First-principles data

According to optB86b-vdW, AuAsTe4 [C2/m] (+1.5% uniaxial strain along [100]) has a computed band gap of 0.00 eV. According to r2SCAN meta-GGA, cubic Hf₄Fe₄Sn₃Sb [P4̄3m] has a computed band gap of 0.00 eV. Measurements on PbSeO4 (P21/c) find a band gap of 4.3 eV (powder, diffuse reflectance). According to HSE06 hybrid DFT, monoclinic lead selenate has a computed band gap of 5.01 eV. At the vdW-DF-cx+SOC level, a (100) slab of tetragonal FeCo₈ [I4/mmm] (3.7 Å film) shows a computed band gap of 0.00 eV. According to MS2, Mg3YAu4 [P4/mmm] has a computed band gap of 0.00 eV. According to HISS, a (010) slab of monoclinic Cs₂WO₂F₄ [C2/m] (6.1 Å film) has a computed band gap of 5.31 eV. According to r2SCAN meta-GGA, rhombohedral CoNiSi₄ [R3̄m] has a computed band gap of 0.00 eV. Experiment gives SnSeS (alloy, P-3m1) a band gap of 1.59 eV (nanostructure, diffuse reflectance). At the B3PW91 level, SnSeS [Pc] shows a computed band gap of 2.66 eV. According to TASK, BaMgAsF [P4/nmm] has a computed band gap of 2.69 eV. At the HSE06 hybrid DFT level, SrAlSi5O2N7 [P1] shows a computed band gap of 4.80 eV. At the r2SCAN meta-GGA level, Mg3Au4Zn4 [Immm] shows a computed band gap of 0.00 eV. At the HSE06 hybrid DFT level, tetragonal Cd₄Te₂SeS [I4̄] shows a computed band gap of 1.50 eV. When unstrained La2O3 (P-3m1) is measured, the band gap is 6.0 eV (approximate). At the LAK level, hexagonal La2O3 [P-3m1] (-1% uniaxial strain along [11-20]) shows a computed band gap of 4.29 eV. According to HSE06 hybrid DFT, trigonal SrCa(OH)₂Cl₂ [P3m1] has a computed band gap of 6.69 eV. According to HSE06 hybrid DFT, Rb3Ho(BO3)2 [P-3m1] (remark: 4f levels left out) has a computed band gap of 4.36 eV. According to HSE06 hybrid DFT, monoclinic Ca₃OTe₂ [C2/c] has a computed band gap of 3.20 eV.